Computed values

Within r2SCAN+U, Fe₁₂CoMg₅O₂₄ [Imm2] is found to have a modulus of rigidity (G) of 74 GPa and a modulus of elasticity in tension of 195 GPa.

monoclinic manganese metavanadate was studied in r2SCAN with spin–orbit coupling, where its MCA constant equals 0.022 MJ/m³, its magnetocrystalline anisotropy (MCA) equals 0.014 meV per magnetic atom and its spin magnetisation equals 0.57 T.

cubic perovskite KTO (relaxed from Pm-3m) was studied in optB88-vdW, where its shear modulus (VRH average) equals 127.8 GPa, its Hill Young's modulus EH equals 314.1 GPa, its elastic stiffness coefficient c11 equals 431.2 GPa, its elastic stiffness coefficient c12 equals 73.89 GPa and its elastic stiffness coefficient c44 equals 101.9 GPa. Measurements on it find a shear modulus of 124 GPa, a Young's modulus of 316 GPa, a C11 of 434.4 GPa (cubic perovskite, single crystal, Brillouin scattering), a C12 of 102.7 GPa (cubic perovskite, single crystal, Brillouin scattering) and a C44 of 99 GPa (cubic perovskite, single crystal, Brillouin scattering).

Within r2SCAN, TiTlSbO₆ [P312] is found to have an electric field gradient Vzz at Tl of -0.33 ×10²¹ V/m², a quadrupole asymmetry parameter for thallium of 0.00, an electric field gradient Vzz at Ti of 2.30 ×10²¹ V/m², a quadrupole asymmetry parameter for titanium of 0.00, a magnitude of the Ti quadrupole coupling constant of 13.8 MHz and a highest zero-field quadrupole resonance frequency of the Ti nuclei of 2.95 MHz.